a learned potential, harmonic, at constant volume, on a structure that the potential relaxed and DFT didn't gives orthorhombic KBSe2 in Fddd (element: K) a harmonic phonon heat capacity at 298 K calculated with a machine-learned potential of 85.6 J/(mol K).
PBEsol, harmonic gives cubic Dy-Rh-In compound DyRh4In3 in Im-3m a PBEsol first phonon gap edge ratio (upper/lower, 1 if gapless) of 1, a phonon zero-point energy (ZPE) with the PBEsol functional of 24.9 meV per atom and a phonon entropy at 298 K calculated with the PBEsol functional of 300.0 J/(mol K).
PET-OMAD-S (machine-learned potential) gives cubic calcium lead selenide (Ca3PbSe4) in Pm-3m a directionally averaged linear coefficient of thermal expansion (CTE) at 300 K of 15.57 10⁻⁶/K, a Grüneisen parameter at 300 K of 1.567, a heat capacity C_p at 300 K of 197.04 J/(mol K) and an absolute entropy at 298.15 K of 317.12 J/(mol K).
PBEsol, quasi-harmonic to first order, at constant pressure, with the electrons' part, if any gives filled skutterudite LaRu4As12 in Im-3 an isobaric heat capacity C_p at 300 K (PBEsol) of 403 J/(mol K).
PBEsol, quasi-harmonic to first order, at constant pressure predicts that orthorhombic Re-Ru compound ReRu in Pmma has an isobaric heat capacity C_p at 300 K (PBEsol) of 48.4 J/(mol K).
PET-OMat, harmonic (on a structure that the potential relaxed and DFT didn't) gives monoclinic rubidium chromium hafnium fluoride (RbCrHfF7) in Cm (element: Cr) a MLIP ratio of the top to the bottom of the first phonon gap (1 if gapless) of 1.04, a MLIP zero-point energy E_ZPE of 44.2 meV per atom, a MLIP vibrational entropy S_vib at 298 K of 302 J/(mol K), a harmonic phonon heat capacity at 298 K calculated with a machine-learned potential of 217 J/(mol K) and a chromium phonon band centre from a machine-learned interatomic potential of 211 cm-1.
PBEsol, harmonic predicts that ThCr2Si2-type Co2SmSi2 has a PBEsol first phonon gap edge ratio (upper/lower, 1 if gapless) of 1.38, a phonon zero-point energy (ZPE) with the PBEsol functional of 46.7 meV per atom and a phonon entropy at 298 K calculated with the PBEsol functional of 123.5 J/(mol K).
PET-OMAD, anharmonic (SCPH), at 300 K (on a structure that the potential relaxed and DFT didn't) predicts that monoclinic Sn2CaGe2Te5 in C2/m (temperature: 300) has a SCPH atomic volume at 300 K using a machine learning interatomic potential of 29.71 Å³/atom and a vibrational entropy at 300 K from SCPH with a machine-learning potential of 476 J/(mol K).
DFT (PBEsol) predicts that CoOsAl2 in P4/mmm has a directionally averaged linear coefficient of thermal expansion (CTE) at 300 K of 7.836 10⁻⁶/K, a Grüneisen parameter at 300 K of 1.761, a heat capacity C_p at 300 K of 90.56 J/(mol K) and an absolute entropy at 298.15 K of 100.40 J/(mol K).
DFT (PBEsol) gives tetragonal niobium arsenide (NbAs) in I4_1md (under 2.5 GPa pressure) a softest optical mode frequency at q = 0 (negative if unstable) of 152.5 cm-1, a directionally averaged linear coefficient of thermal expansion (CTE) at 300 K of 5.784 10⁻⁶/K, a Grüneisen parameter at 300 K of 1.454, a heat capacity C_p at 300 K of 45.72 J/(mol K) and an absolute entropy at 298.15 K of 52.70 J/(mol K). In experiments on NbAs (Weyl semimetal phase, I41md) at ambient pressure, the heat capacity is 46.08 J/(mol K) (single crystal, 300 K, thermal relaxation calorimetry).
DFT (PBEsol) predicts that alpha-Ge has a directionally averaged linear coefficient of thermal expansion (CTE) at 300 K of 5.922 10⁻⁶/K, a Grüneisen parameter at 300 K of 0.711, a heat capacity C_p at 300 K of 23.23 J/(mol K) and an absolute entropy at 298.15 K of 32.54 J/(mol K). In experiments on Ge (Fd-3m), the linear thermal expansion coefficient is 6 10⁻⁶/K (diamond, 298 K), the Grüneisen parameter is 0.8 (thermal Grüneisen parameter), the heat capacity is 23.3 J/(mol K) (298.15 K, evaluated compilation) and the standard entropy is 31.1 J/(mol K) (298.15 K, evaluated compilation).
r2SCAN, harmonic, at constant volume gives rock-salt LaTe in Fm-3m a lattice specific heat at 298 K in the harmonic approximation (r2SCAN) of 48.8 J/(mol K).
PBEsol, harmonic predicts that NaTaO3 in R-3 has a PBEsol first phonon gap edge ratio (upper/lower, 1 if gapless) of 1.06, a phonon zero-point energy (ZPE) with the PBEsol functional of 64.0 meV per atom and a phonon entropy at 298 K calculated with the PBEsol functional of 106.5 J/(mol K).
r2SCAN, harmonic predicts that tetragonal potassium magnesium antimonide (KMgSb) in P4/nmm (element: K) has a ratio of upper to lower edge energy of the lowest-energy phonon gap with the r2SCAN meta-GGA (taken as 1 if gapless) of 1.29, a zero-point energy (ZPE) calculated with r2SCAN of 25.3 meV per atom, a r²SCAN-calculated S_vib at 298 K of 116.7 J/(mol K), a lattice specific heat at 298 K in the harmonic approximation (r2SCAN) of 71.7 J/(mol K), a potassium phonon band centre ω_av (r2SCAN) of 102 cm-1 and a one-dimensional root-mean-square displacement of potassium at 298 K from r2SCAN of 0.149 Å.
PET-OMAD-S (machine-learned potential) predicts that cubic potassium fluoride (KF) in Fm-3m has a directionally averaged linear coefficient of thermal expansion (CTE) at 300 K of 38.18 10⁻⁶/K, a Grüneisen parameter at 300 K of 1.713, a heat capacity C_p at 300 K of 50.18 J/(mol K) and an absolute entropy at 298.15 K of 68.26 J/(mol K). Measurements on it find a linear thermal expansion coefficient of 30 10⁻⁶/K, a Grüneisen parameter of 1.48 (expansion), a heat capacity of 11.79 cal/(mol K) and a standard entropy of 66.57 J/(mol K) (298 K).
a learned potential, harmonic, at constant volume, on a structure that the potential relaxed and DFT didn't predicts that orthorhombic magnesium iridium germanide (MgIrGe) in Pnma (element: Ge) has a harmonic phonon heat capacity at 298 K calculated with a machine-learned potential of 69.6 J/(mol K).
a learned potential, quasi-harmonic to first order, at constant pressure, on a structure that the potential relaxed and DFT didn't predicts that LuMn2B6 in Immm has a molar heat capacity C_p at 300 K using a machine-learning force field of 146.7 J/(mol K).
r2SCAN+rVV10, quasi-harmonic to first order, at constant pressure predicts that rhombohedral mercury platinum chloride (HgPtCl6) in R-3 has a constant-pressure heat capacity C_p at 300 K computed with the r2SCAN functional of 188.8 J/(mol K).
r2SCAN+rVV10, harmonic predicts that tetragonal Al2ZnGeN4 in I-42m (element: Ge) has a ratio of upper to lower edge energy of the lowest-energy phonon gap with the r2SCAN meta-GGA (taken as 1 if gapless) of 1.07, a zero-point energy (ZPE) calculated with r2SCAN of 88.8 meV per atom, a r²SCAN-calculated S_vib at 298 K of 105.6 J/(mol K), a germanium phonon band centre ω_av (r2SCAN) of 286 cm-1, a mean force constant of Ge (r2SCAN) of 466 N/m and a one-dimensional root-mean-square displacement of germanium at 0 K from r2SCAN of 0.0323 Å.
DFT (PBEsol) predicts that delafossite AlCuO2 in R-3m has a directionally averaged linear coefficient of thermal expansion (CTE) at 300 K of 6.346 10⁻⁶/K, a Grüneisen parameter at 300 K of 1.117, a heat capacity C_p at 300 K of 71.40 J/(mol K) and an absolute entropy at 298.15 K of 65.64 J/(mol K). As measured, it has a linear thermal expansion coefficient of 11.2 10⁻⁶/K (delafossite, along a, 298 to 1273 K) and a standard entropy of 16 cal/(mol K) (298 K).
PBEsol, harmonic gives tetragonal tantalum tungsten selenide (TaWSe) in P4/nmm a PBEsol first phonon gap edge ratio (upper/lower, 1 if gapless) of 1, a phonon zero-point energy (ZPE) with the PBEsol functional of 25.4 meV per atom, a phonon entropy at 298 K calculated with the PBEsol functional of 112.2 J/(mol K) and a vibrational heat capacity at 298 K from PBEsol harmonic phonon calculations of 72.0 J/(mol K).
PBEsol, quasi-harmonic to first order, at constant pressure, with the electrons' part, if any gives monoclinic MgCl2O8 in P2_1/c an isobaric heat capacity C_p at 300 K (PBEsol) of 183 J/(mol K).
PBEsol, harmonic, at constant volume gives tetragonal Ba-In compound BaIn4 in I4/mmm (element: Ba) a vibrational heat capacity at 298 K from PBEsol harmonic phonon calculations of 122.5 J/(mol K).
harmonic phonons (r2SCAN+U, with PBEsol+U's Born charges) gives Li3FeMoO5 in P-1 a r2SCAN+U top-to-bottom frequency ratio of the first phonon gap (1 if gapless) of 1, a phonon zero-point energy E_ZP from r2SCAN with a Hubbard U correction of 66.3 meV per atom, a vibrational entropy at 298 K (r2SCAN+U) of 172 J/(mol K) and a vibrational heat capacity C_v at 298 K from r2SCAN+U harmonic phonons of 193 J/(mol K).
PBEsol, harmonic predicts that half-Heusler RhZrSb (element: Sb) has a PBEsol first phonon gap edge ratio (upper/lower, 1 if gapless) of 1, a phonon zero-point energy (ZPE) with the PBEsol functional of 31.1 meV per atom, a phonon entropy at 298 K calculated with the PBEsol functional of 96.9 J/(mol K), an average Sb vibrational frequency (PBEsol) of 151 cm-1, an average force constant of the Sb atoms from DFT-PBEsol of 179 N/m and a single-axis r.m.s. vibration amplitude of antimony at 0 K calculated with the PBEsol functional of 0.0322 Å.
DFT (PBEsol) predicts that AuCu3-type YIn3 in Pm-3m has a softest optical mode frequency at q = 0 (negative if unstable) of 94.73 cm-1, a directionally averaged linear coefficient of thermal expansion (CTE) at 300 K of 17.34 10⁻⁶/K, a Grüneisen parameter at 300 K of 1.899, a heat capacity C_p at 300 K of 101.64 J/(mol K) and an absolute entropy at 298.15 K of 176.72 J/(mol K). Experimentally, it has a linear thermal expansion coefficient of 18.2 10⁻⁶/K (293 K, X-ray diffraction).
DFT-LDA gives zinc-blende ZnSe a directionally averaged linear coefficient of thermal expansion (CTE) at 300 K of 6.673 10⁻⁶/K, a Grüneisen parameter at 300 K of 0.799, a heat capacity C_p at 300 K of 47.32 J/(mol K) and an absolute entropy at 298.15 K of 70.60 J/(mol K). When it is measured, the linear thermal expansion coefficient is 7.57 10⁻⁶/K (CVD), the Grüneisen parameter is 0 (zincblende, low-temperature limit, from thermal expansion), the heat capacity is 49 J/(mol K) (sphalerite) and the standard entropy is 16.8 cal/(mol K) (298 K).
PBEsol, harmonic gives orthorhombic NaHF2 in Pnnm a phonon entropy at 298 K calculated with the PBEsol functional of 89.2 J/(mol K), a lowest phonon frequency at cell-doubling q-points (PBEsol, negative if imaginary) of 53 cm-1, a highest zone-centre vibrational frequency in PBEsol neglecting LO–TO splitting of 1693 cm-1, a PBEsol mean phonon frequency ⟨ω⟩ of 511 cm-1, a phonon zero-point energy (ZPE) with the PBEsol functional of 95.0 meV per atom and a PBEsol first phonon gap edge ratio (upper/lower, 1 if gapless) of 2.09. Experimentally, NaHF2 (R-3m) has a standard entropy of 90.92 J/(mol K) (298 K) and a highest zone-centre phonon of 1500 cm⁻¹ (A2u, HF2 asymmetric stretch, broad band, vibrational and neutron spectroscopy).
PBEsol, quasi-harmonic to first order, at constant pressure, with the electrons' part, if any gives AlSiCN in P3m1 an isobaric heat capacity C_p at 300 K (PBEsol) of 58.4 J/(mol K).
DFT (PBEsol) gives SiGe in R-3m an absolute entropy at 298.15 K of 50.84 J/(mol K).
DFT (PBEsol) predicts that rock-salt CsCl in Fm-3m has a directionally averaged linear coefficient of thermal expansion (CTE) at 300 K of 36.33 10⁻⁶/K, a Grüneisen parameter at 300 K of 1.625, a heat capacity C_p at 300 K of 51.82 J/(mol K) and an absolute entropy at 298.15 K of 104.66 J/(mol K). In the lab, CsCl (CsCl type, Pm-3m) shows a standard entropy of 100 J/(mol K) (298 K). In the lab, CsCl (Pm-3m) shows a linear thermal expansion coefficient of 53 10⁻⁶/K, a Grüneisen parameter of 1.97 (expansion) and a heat capacity of 52.5 J/(mol K) (298.15 K).
a learned potential, harmonic, at constant volume, on a structure that the potential relaxed and DFT didn't predicts that orthorhombic lanthanum technetium silicide (LaTc4Si2) in Cmmm has a harmonic phonon heat capacity at 298 K calculated with a machine-learned potential of 157.5 J/(mol K).